Computed values

Formula; Symmetry; System; Theory; Theoretical bandgap energy [eV]; experimental value
LuZnF5; I-4m2; -; HSE06; 7.78; -
Be2(CO3)F2; Pba2; -; HSE06; 8.22; -
C1 P1 V1 W1; R3m; -; LDA; 0.00; -
Na2Cd2TeO6; C2/m; -; DD-r²SCANH with spin-orbit coupling; 4.71; -
Ag1 Ba1 Br1 O2; Cmcm; -; r²SCANh; 2.32; -
Mo1 P1; P-6m2; 16 GPa; LDA; 0.00; Mo1 P1 (P-6m2) at ambient pressure: band gap 0 eV (a metal, no gap)
Ag1 Cl2 K1; Pmn2_1; -; r2SCAN; 2.95; -
14H-SiC; P3m1; +0.8% uniaxial strain along [11-20]; PBEsol; 1.61; unstrained SiC (6H, P63mc): band gap 3.02 eV (low temperature)
Ba1 Ga2 Se6 Sn1; P1; -; GW (G0W0@r²SCAN); 2.88; Ba1 Ga2 Se6 Sn1 (trigonal, R3): band gap 1.95 eV
Al2 As3 Ga1 In3 P3; P31m; -; HSE06; 1.13; -
Br9 Rb7; P2/m; -; HSE06; 3.43; -
KReO4(CO2); I-4; -; HSE06; 6.21; -